DFT results

Task: estimate the PBE result for K6AsI3 (P21/c).
Answer: net magnetization 0.00 μB/atom

Task: estimate the r²SCAN+U result for In2FeLiO5 (P3m1).
Answer: net magnetization 0.00 μB/atom

Q: What does PBE give for Ba2CaGa (Cmcm)?
A: The net magnetization is 0.00 μB/atom.

Q: What does r²SCAN+U give for wurtzite MnO (P63mc)?
A: The net magnetization is 0.00 μB/atom.

Q: What does r²SCAN+rVV10 give for YHBr2 (P63/mmc)?
A: The net magnetization is 0.00 μB/atom.

Q: What does r²SCAN+rVV10 give for KSeCN (P-1)?
A: The net magnetization is 0.00 μB/atom.

Q: What does r²SCAN give for NaTaO3 (Im-3)?
A: The net magnetization is 0.00 μB/atom.

Task: estimate the HSE06 result for TiVB2O6 (R-3).
Answer: net magnetization 0.00 μB/atom

Q: What does r²SCAN+U give for FeBaO3 (Cmcm)?
A: The net magnetization is 0.00 μB/atom.
Experimentally, FeBaO3 (cubic perovskite, Pm-3m) has a saturation moment per atom of 0.7 μB (powder, in a saturating field, magnetisation).

Task: estimate the r²SCAN+D3 result for BiLa3O4Cl4 (P4mm).
Answer: net magnetization 0.00 μB/atom

Task: estimate the r²SCAN result for ReMo2V (F-43m).
Answer: net magnetization 0.00 μB/atom

Q: What does r²SCAN give for GdH3 (P63/mmc)?
A: The net magnetization is 0.00 μB/atom.